First-principles data

KNbO3 [Amm2] by r2SCAN => powder SHG coefficient 14.7 pm/V, largest nonlinear optical coefficient d with fundamental and second harmonic polarised in the same direction 20.2 pm/V, Miller's rule coefficient Δ 0.249 pm/V
Sr3Ge2B6O16 [P-1], B antisite on the Ge site (BGe), in the growth that favours it most by r²SCAN with HSE06 band edges (remark: further charges may be stable) => ΔEf(q = +1) with the Fermi energy at the VBM 1.52 eV, ΔEf(q = -1) with the Fermi energy at the VBM 3.24 eV
PbCdSn2Se4 [C2/m], +3% biaxial strain in the (010) plane by PBEsol (remark: doubtful: the gap is so narrow that the bands may be crossed or inverted) => calculated VBM–CBM gap 0.03 eV
α-Zr [P63/mmc] by vdW-DF-cx => polycrystalline shear modulus G 33.1 GPa, isotropic Young's modulus 89.5 GPa, isotropic transverse contraction ratio 0.351, elastic tensor component C11 151 GPa, elastic tensor component C12 68.8 GPa, elastic tensor component C13 72.2 GPa; vs observed: shear modulus = 34.1 GPa (298 K), Young's modulus = 90 GPa, Poisson's ratio = 0.355 (298 K), C11 = 143.4 GPa (single crystal, ultrasonic), C12 = 73.04 GPa (α (hcp), single crystal, 298 K, adiabatic), C13 = 65.88 GPa (hcp, single crystal, 298 K)
La10Ga3Sb3 [P-62m] by r2SCAN => electric field gradient Vzz at Ga 2.93 ×10²¹ V/m², asymmetry parameter η of the Ga EFG tensor 0.74, Ga quadrupolar coupling magnitude 12.1 MHz, highest pure quadrupole resonance frequency of gallium 6.59 MHz, electric field gradient Vzz at Sb 7.59 ×10²¹ V/m², asymmetry parameter η of the Sb EFG tensor 0.31
Sr2ZnPN [P21/m] by r2SCAN => electric field gradient Vzz at Zn 15.5 ×10²¹ V/m², asymmetry parameter η of the Zn EFG tensor 0.54, Zn quadrupolar coupling magnitude 45.8 MHz, highest pure quadrupole resonance frequency of zinc 13.1 MHz, electric field gradient Vzz at P 1.33 ×10²¹ V/m², asymmetry parameter η of the P EFG tensor 0.74
Ni5Pt7 [C2] by r2SCAN => volume 13.6 Å³/atom
AgZrO(AsO4) [C2/c] by r2SCAN => mean Ag Bader volume 19.8 Å3, mean Zr Bader volume 10.1 Å3, mean As Bader volume 7.7 Å3, mean O Bader volume 14.9 Å3
ScNbO4 [I41/a] by revPBE0 => calculated VBM–CBM gap 5.74 eV; vs observed: ScNbO4 (monoclinic wolframite-type, P2/c): band gap = 4.8 eV (powder, UV-vis diffuse reflectance)
LiIrB [Fddd] by r2SCAN => Im ε_inter at ħω = 0.5 eV 16, Im ε_inter at ħω = 0.75 eV 14, Im ε_inter at ħω = 1 eV 13, Im ε_inter at ħω = 1.25 eV 18, Im ε_inter at ħω = 1.5 eV 12, Im ε_inter at ħω = 2 eV 16
KBeAcF6 [P21/m] by HSE06 => calculated VBM–CBM gap 9.16 eV
RbAgCeBr5 [C2/c] by r²SCAN+U => valence band edge splitting ΔEv between spin channels 0.55 eV, opposite-spin conduction band edge above the CBM 0.87 eV